DFT results

C4H6N2O7SSr (P-1, No. 2)
functional: r²SCAN+rVV10
mean atomic volume: 10.8 A^3/atom

BiInS3 (P21/m)
functional: r²SCAN+rVV10
stiffness coefficient c11: 74.7 GPa
stiffness coefficient c12: 27.5 GPa
stiffness coefficient c13: 26.8 GPa
stiffness coefficient c22: 99.3 GPa
stiffness coefficient c23: 24.2 GPa
stiffness coefficient c33: 71.1 GPa

strontium zirconate (Pnma, No. 62), +6.75% [010]/[100] shear strain
functional: rigid-ion Morse (force field)
strain-induced change in total energy: 15.93 meV/atom
stress in shear: 5.392 GPa

pyrochlore bismuth zirconate
functional: GW (G₀W₀@r²SCAN)
theoretical minimum vertical gap between the valence and conduction bands: 4.22 eV
Z factor at the valence band edge: 0.76
quasiparticle weight at the conduction band minimum: 0.82
theoretical fundamental gap including spin–orbit effects: 3.65 eV
theoretical smallest same-k valence-to-conduction gap with SOC: 3.69 eV
experimental value: Bi2Zr2O7 (defect fluorite, Fm-3m): band gap = 2.27 eV (powder, UV-Vis-NIR diffuse reflectance)